hybrid DFT (HSE06) run on HgGa2SeS3 (P2, monoclinic) finished: theoretical least direct gap = 2.27 eV
DFT-PBEsol run on ZrVC2 (P4/mmm, tetragonal) finished: elastic constant C13 = 109.0 GPa, elastic constant C33 = 578.0 GPa, elastic constant C44 = 163.2 GPa, Drude plasma energy (mean over directions) = 4.617 eV, Drude plasma energy (in the basal plane) = 4.161 eV, Drude plasma energy (along c) = 5.415 eV
DFT (r2SCAN) run on NaLiRu2O6 (R-3, rhombohedral) finished: density = 5.31 g/cm³, energy above competing phases = 42 meV/atom, cohesive energy = 4.63 eV/atom
r2SCAN+U run on NaVW2O8 (P2, monoclinic) finished: volume = 11.4 Å³/atom
r2SCANh run on Ba2Hf3O8 (Cmmm, orthorhombic) finished: volume = 14.2 Å³/atom
MACE-MPA-0 (machine-learned potential) run on TiCuAl2 (P4/mmm) finished: lowest optical phonon at the zone centre (negative if imaginary) = 150.2 cm⁻¹
DFT-PBE run on Na4TlSe (Cmcm, orthorhombic) finished: density = 3.68 g/cm³, energy above competing phases = 31 meV/atom, cohesive energy = 2.05 eV/atom, states at Fermi level = 0.17 per eV per atom
phonons alone in PBEsol, at 300 K run on TiBeSi (P63/mmc, hexagonal) finished: mean free path of electrons at 300 K = 15.5 nm
r2SCAN+rVV10 run on Cu5O2Cl6 (P-1) finished: energy of formation = -0.74 eV/atom
G0W0@r2SCAN run on CdSb2O6 (P-31m, trigonal), start: r²SCAN finished: least direct gap by G0W0 from r2SCAN = 4.35 eV, excess of the least direct gap over the band gap by G0W0 from r2SCAN = 0.30 eV
r2SCAN+U run on NiF3 (R-3, rhombohedral) finished: theoretical least direct gap = 1.59 eV
DFT (r2SCAN) run on face-centered cubic Pd, (001)-plane biaxial strain: +2.25% finished: volume = 15.0 Å³/atom; vs observed: unstrained Pd (Fm-3m): volume 14.71 Å³/atom (diffraction)
DFT (r2SCAN) run on ZnNiO2 (P4/mmm, tetragonal) finished: net moment = 0.00 μB/atom
DFT (LDA) run on NiAs-type CoAs finished: volume = 13.0 Å³/atom; vs observed: CoAs (Cmcm): volume 13.43 Å³/atom (diffraction)
r2SCAN+rVV10 run on LaScN2 (R-3m, rhombohedral) finished: theoretical least direct gap = 0.58 eV
DFT (r2SCAN) run on Cs2Mn3S4 (Ibam, orthorhombic) finished: volume = 26.5 Å³/atom; vs observed: volume 26.86 Å³/atom (diffraction)
r2SCAN+rVV10 run on K2PdH3 (P4/mmm) finished: energy of formation = -0.29 eV/atom
DFT (r2SCAN) run on Na3PO4 (P-421c) finished: volume = 12.0 Å³/atom
Boltzmann equation in PET-MAD, on a structure that the potential relaxed and DFT didn't run on KInSi (P-6m2), temperature: 300, grain: 50 finished: mean lattice thermal conductivity at 300 K by the Boltzmann equation in a learned potential = 5.23 W/(m K), lattice thermal conductivity in its best direction at 300 K by the Boltzmann equation in a learned potential = 7.13 W/(m K), lattice thermal conductivity in its worst direction at 300 K by the Boltzmann equation in a learned potential = 1.42 W/(m K), ratio of the best direction's lattice thermal conductivity to the worst's at 300 K by the Boltzmann equation in a learned potential = 5.04, mean lattice thermal conductivity with one isotope of each element at 300 K by the Boltzmann equation in a learned potential = 5.29 W/(m K), mean width of the phonons, as a share of their frequency, at 300 K by the Boltzmann equation in a learned potential = 1.4 %
SevenNet-0+D3(BJ) (machine-learned potential) run on rock-salt NaI finished: volume = 31.7 Å³/atom; vs observed: volume 33.90 Å³/atom (diffraction)
SevenNet-0 (machine-learned potential) run on GeSiO4 (I-4m2) finished: lowest optical phonon at the zone centre (negative if imaginary) = 238.1 cm⁻¹
r2SCAN+D3(BJ) run on Sb3GaSe4Te2 (Cm, monoclinic), sheet, 2-layer finished: cleavage energy = 0.33 J/m2
PBE0@PBE run on cubic ZnS finished: theoretical smallest direct gap = 4.150 eV; vs observed: band gap 3.6 eV (sphalerite, at Γ)
DFT (r2SCAN) run on Cu2MnTaO6 (C2/m, monoclinic) finished: net moment = 0.20 μB/atom
DFT (r2SCAN) run on Sc6FeTe2 (P-62m, hexagonal) finished: volume = 22.0 Å³/atom
hybrid DFT (HSE06) run on CsAu2Tl (Fm-3m, cubic) finished: theoretical band gap = 0.00 eV
DFT-PBEsol run on B2 MgRh finished: phonon-limited resistivity at 300 K = 5.1 μΩ cm
r2SCAN+rVV10 run on Ac2GeCl2 (P-3m1, trigonal) finished: net moment = 0.00 μB/atom
HSE (33% exact exchange) defect and phase energies in mass action run on GaAs:Zn ([Zn] = 10^19.12 cm⁻³, growth temperature 1000 °C, anion share 0.45) finished: log10 of the solubility per cm³ = 20.21, supersaturation = -0.575 eV
DFT-PBEsol run on B4 MgSe, at a pressure of 1.5 GPa finished: lowest optical phonon at the zone centre (negative if imaginary) = 50.86 cm⁻¹, mean lattice thermal conductivity at 300 K = 13.46 W/(m K), lattice thermal conductivity across the c axis at 300 K = 12.35 W/(m K), mean lattice thermal conductivity at 300 K with a single isotope of each element = 14.23 W/(m K)
PBEsol, at 300 K with vibrations run on Gd2Ni3B6 (Cmmm, orthorhombic) finished: volume at 300 K with vibrations by PBEsol = 10.54 Å³ per atom
DFT-PBE run on YCo4B4 (P42/nmc, tetragonal) finished: net moment = 0.00 μB/atom